According to r2SCAN, Pt<sub>2</sub>CuAl (#119) has a single-crystal elastic constant C33 of 280.5 GPa, a single-crystal elastic constant C44 of 37.06 GPa, an isotropically averaged Drude plasma energy of 5.963 eV, an in-plane Drude plasma frequency of 5.026 eV, an intraband plasma frequency ω<sub>p</sub> (E ∥ c) of 7.493 eV and a directionally averaged resistivity–mean free path product of 10.60 10⁻¹⁶ Ω m².
At the PBEsol level, CaPd2P2 (I4/mmm) shows a single-crystal elastic constant C33 of 218.7 GPa, a single-crystal elastic constant C44 of 61.19 GPa, a Poisson's ratio (Hill) of 0.319, a polycrystalline longitudinal elastic wave velocity v<sub>l</sub> of 5.551 km s⁻¹, a polycrystalline transverse sound velocity of 2.861 km s⁻¹ and an elastic-constant Debye temperature T<sub>D</sub> of 376.3 K. In the lab, CaPd2P2 (I4/mmm) shows a Debye temperature of 278 K (single crystal, calorimetric, relaxation calorimetry).
At the LDA level, alpha-MgH2 (P42/mnm) shows a single-crystal elastic constant C33 of 139.1 GPa, a single-crystal elastic constant C44 of 38.21 GPa, a Poisson's ratio (Hill) of 0.243, a polycrystalline longitudinal elastic wave velocity v<sub>l</sub> of 8.158 km s⁻¹, a polycrystalline transverse sound velocity of 4.754 km s⁻¹ and an elastic-constant Debye temperature T<sub>D</sub> of 735.9 K.
According to PBEsol, CdCS3 (R-3c) has a single-crystal elastic constant C33 of 53.96 GPa, a single-crystal elastic constant C44 of 15.58 GPa, a Poisson's ratio (Hill) of 0.346, a polycrystalline longitudinal elastic wave velocity v<sub>l</sub> of 4.610 km s⁻¹, a polycrystalline transverse sound velocity of 2.239 km s⁻¹ and an elastic-constant Debye temperature T<sub>D</sub> of 277.9 K.
At the PBEsol level, layered LiRhO2 (R-3m) shows a single-crystal elastic constant C33 of 162.4 GPa, a single-crystal elastic constant C44 of 34.56 GPa, a Poisson's ratio (Hill) of 0.328, a polycrystalline longitudinal elastic wave velocity v<sub>l</sub> of 5.596 km s⁻¹, a polycrystalline transverse sound velocity of 2.830 km s⁻¹ and an elastic-constant Debye temperature T<sub>D</sub> of 449.1 K.
At the PBEsol level, ordered Cd<sub>0.5</sub>Zn<sub>0.5</sub>S (#160) shows a single-crystal elastic constant C33 of 124.3 GPa, a single-crystal elastic constant C44 of 20.30 GPa, a Poisson's ratio (Hill) of 0.347, a polycrystalline longitudinal elastic wave velocity v<sub>l</sub> of 4.659 km s⁻¹, a polycrystalline transverse sound velocity of 2.257 km s⁻¹ and an elastic-constant Debye temperature T<sub>D</sub> of 270.2 K.
According to r2SCAN, CoAgAl<sub>3</sub> (#156) has a single-crystal elastic constant C33 of 252.5 GPa, a single-crystal elastic constant C44 of 76.48 GPa, an isotropically averaged Drude plasma energy of 4.606 eV, an in-plane Drude plasma frequency of 5.038 eV, an intraband plasma frequency ω<sub>p</sub> (E ∥ c) of 3.589 eV and a directionally averaged resistivity–mean free path product of 16.70 10⁻¹⁶ Ω m².
According to PBEsol, α-AlH<sub>3</sub> has a single-crystal elastic constant C33 of 124.3 GPa, a single-crystal elastic constant C44 of 57.85 GPa, a polycrystalline longitudinal elastic wave velocity v<sub>l</sub> of 8.091 km s⁻¹, a polycrystalline transverse sound velocity of 5.534 km s⁻¹ and an elastic-constant Debye temperature T<sub>D</sub> of 898.4 K.
At the PBEsol level, Sc<sub>2</sub>AlN<sub>3</sub> (#164) shows a single-crystal elastic constant C33 of 483.3 GPa, a single-crystal elastic constant C44 of 146.6 GPa, a Poisson's ratio (Hill) of 0.216, a polycrystalline longitudinal elastic wave velocity v<sub>l</sub> of 10.05 km s⁻¹, a polycrystalline transverse sound velocity of 6.048 km s⁻¹ and an elastic-constant Debye temperature T<sub>D</sub> of 918.0 K.
At the PBEsol level, InAl<sub>2</sub>N<sub>3</sub> (#156) (biaxial ε<sub>∥</sub> = +3%, (0001) plane) shows a single-crystal elastic constant C33 of 329.0 GPa, a single-crystal elastic constant C44 of 73.26 GPa, an E<sub>strain</sub> of 23.18 meV atom⁻¹, an average in-plane stress (σ<sub>xx</sub> + σ<sub>yy</sub>)/2 (tensile > 0) of 10.05 GPa, a Poisson's ratio (Hill) of 0.259 and a polycrystalline longitudinal elastic wave velocity v<sub>l</sub> of 7.406 km s⁻¹.
At the LDA level, BaMg2Bi2 (P-3m1) shows a single-crystal elastic constant C33 of 65.24 GPa, a single-crystal elastic constant C44 of 27.46 GPa, a Poisson's ratio (Hill) of 0.240, a polycrystalline longitudinal elastic wave velocity v<sub>l</sub> of 3.375 km s⁻¹, a polycrystalline transverse sound velocity of 1.973 km s⁻¹ and an elastic-constant Debye temperature T<sub>D</sub> of 204.5 K.
According to r2SCAN, TiWN (#109) has a single-crystal elastic constant C33 of 397.2 GPa, a single-crystal elastic constant C44 of 122.5 GPa, an isotropically averaged Drude plasma energy of 3.594 eV, an in-plane Drude plasma frequency of 3.791 eV, an intraband plasma frequency ω<sub>p</sub> (E ∥ c) of 3.163 eV and a directionally averaged resistivity–mean free path product of 14.29 10⁻¹⁶ Ω m².
At the PBEsol level, α-Mg shows a single-crystal elastic constant C33 of 70.69 GPa, a single-crystal elastic constant C44 of 19.26 GPa, a Poisson's ratio (Hill) of 0.273, a polycrystalline longitudinal elastic wave velocity v<sub>l</sub> of 6.021 km s⁻¹, a polycrystalline transverse sound velocity of 3.365 km s⁻¹ and an elastic-constant Debye temperature T<sub>D</sub> of 395.0 K. Experiment gives it a C33 of 61.7 GPa (experimental value quoted from the AIP Handbook), a C44 of 16.4 GPa (hcp, single crystal), a Poisson's ratio of 0.277 (hcp (A3)), a longitudinal speed of sound of 5.77 km/s (ultrasonic), a transverse speed of sound of 3050 m/s, or 3.05 km/s (mean value) and a Debye temperature of 318 K (mean value).
According to PBE, LiInSe2 (R-3m) has a single-crystal elastic constant C33 of 62.56 GPa, a single-crystal elastic constant C44 of 24.23 GPa, a Poisson's ratio (Hill) of 0.216, a polycrystalline longitudinal elastic wave velocity v<sub>l</sub> of 3.929 km s⁻¹, a polycrystalline transverse sound velocity of 2.365 km s⁻¹ and an elastic-constant Debye temperature T<sub>D</sub> of 276.2 K. Experimentally, LiInSe2 (Pna21) has a Debye temperature of 265 K (calorimetric, adiabatic microcalorimetry from 2 K).
At the PBEsol level, RuAl6 (R-3) shows a single-crystal elastic constant C33 of 201.7 GPa, a single-crystal elastic constant C44 of 76.09 GPa, a Poisson's ratio (Hill) of 0.262, a polycrystalline longitudinal elastic wave velocity v<sub>l</sub> of 7.160 km s⁻¹, a polycrystalline transverse sound velocity of 4.069 km s⁻¹ and an elastic-constant Debye temperature T<sub>D</sub> of 547.4 K. In experiments on RuAl6 (Cmcm), the Debye temperature is 458 K (polycrystal, calorimetric, T³ term of the heat capacity below 3 K).
At the PBEsol level, NiAgIr<sub>2</sub> (#123) shows a single-crystal elastic constant C33 of 305.6 GPa, a single-crystal elastic constant C44 of 121.0 GPa, an isotropically averaged Drude plasma energy of 6.750 eV, an in-plane Drude plasma frequency of 7.177 eV, an intraband plasma frequency ω<sub>p</sub> (E ∥ c) of 5.803 eV and a directionally averaged resistivity–mean free path product of 5.283 10⁻¹⁶ Ω m².
According to PBEsol, ScAl<sub>2</sub>N<sub>3</sub> (#156) ([0001] axis strained uniaxially by +2%) has a single-crystal elastic constant C33 of 362.3 GPa, a single-crystal elastic constant C44 of 22.23 GPa, an E<sub>strain</sub> of 4.697 meV atom⁻¹, a uniaxial stress (tension positive) of 6.595 GPa and a Poisson's ratio (Hill) of 0.347.
According to PBEsol, ZrSiO<sub>4</sub> (#141) has a single-crystal elastic constant C33 of 465.4 GPa, a single-crystal elastic constant C44 of 103.8 GPa, a Poisson's ratio (Hill) of 0.301, a polycrystalline longitudinal elastic wave velocity v<sub>l</sub> of 8.761 km s⁻¹, a polycrystalline transverse sound velocity of 4.678 km s⁻¹ and an elastic-constant Debye temperature T<sub>D</sub> of 701.1 K. Experimentally, it has a C33 of 490 GPa (zircon), a C44 of 113.3 GPa (zircon), a Poisson's ratio of 0.25 (zircon, 298 K), a longitudinal speed of sound of 8.935 km/s (zircon, single crystal, 298 K, Hill average from single-crystal elastic constants, ultrasonic pulse), a transverse speed of sound of 4.828 km/s (zircon, single crystal, 298 K, Hill average from single-crystal elastic constants, ultrasonic pulse) and a Debye temperature of 725 K (zircon, derived from elastic constants).
According to PBEsol, tetragonal LiBO<sub>2</sub> (biaxial ε<sub>∥</sub> = -0.75%, (001) plane) has a single-crystal elastic constant C33 of 234.9 GPa, a single-crystal elastic constant C44 of 166.9 GPa, an E<sub>strain</sub> of 0.589 meV atom⁻¹, an average in-plane stress (σ<sub>xx</sub> + σ<sub>yy</sub>)/2 (tensile > 0) of -1.692 GPa, a Poisson's ratio (Hill) of 0.226 and a polycrystalline longitudinal elastic wave velocity v<sub>l</sub> of 10.55 km s⁻¹.
According to PBEsol, TiMoSiC (#186) has a single-crystal elastic constant C33 of 334.2 GPa, a single-crystal elastic constant C44 of 188.8 GPa, a Poisson's ratio (Hill) of 0.257, a polycrystalline longitudinal elastic wave velocity v<sub>l</sub> of 7.802 km s⁻¹, a polycrystalline transverse sound velocity of 4.460 km s⁻¹ and an elastic-constant Debye temperature T<sub>D</sub> of 636.2 K.
According to PBEsol, ordered Ta<sub>0.5</sub>Nb<sub>0.5</sub>Ag (#123) has a single-crystal elastic constant C33 of 214.2 GPa, a single-crystal elastic constant C44 of 95.54 GPa, an isotropically averaged Drude plasma energy of 7.003 eV, an in-plane Drude plasma frequency of 7.780 eV, an intraband plasma frequency ω<sub>p</sub> (E ∥ c) of 5.106 eV and a directionally averaged resistivity–mean free path product of 6.750 10⁻¹⁶ Ω m².
At the PBEsol level, ordered In<sub>0.5</sub>Ga<sub>0.5</sub>N (#166) (biaxial ε<sub>∥</sub> = -1%, (0001) plane) shows a single-crystal elastic constant C33 of 435.0 GPa, a single-crystal elastic constant C44 of 111.8 GPa, an E<sub>strain</sub> of 3.265 meV atom⁻¹, an average in-plane stress (σ<sub>xx</sub> + σ<sub>yy</sub>)/2 (tensile > 0) of -4.726 GPa, a Poisson's ratio (Hill) of 0.281 and a polycrystalline longitudinal elastic wave velocity v<sub>l</sub> of 6.646 km s⁻¹.
At the PBEsol level, Zr<sub>2</sub>HfC<sub>3</sub> (#139) shows a single-crystal elastic constant C33 of 514.6 GPa, a single-crystal elastic constant C44 of 159.9 GPa, a Poisson's ratio (Hill) of 0.207, a polycrystalline longitudinal elastic wave velocity v<sub>l</sub> of 7.386 km s⁻¹, a polycrystalline transverse sound velocity of 4.489 km s⁻¹ and an elastic-constant Debye temperature T<sub>D</sub> of 635.2 K.
At the PBE level, theta-TaN shows a single-crystal elastic constant C33 of 807.5 GPa, a single-crystal elastic constant C44 of 234.1 GPa, a Poisson's ratio (Hill) of 0.214, a polycrystalline longitudinal elastic wave velocity v<sub>l</sub> of 6.677 km s⁻¹, a polycrystalline transverse sound velocity of 4.027 km s⁻¹ and an elastic-constant Debye temperature T<sub>D</sub> of 597.2 K.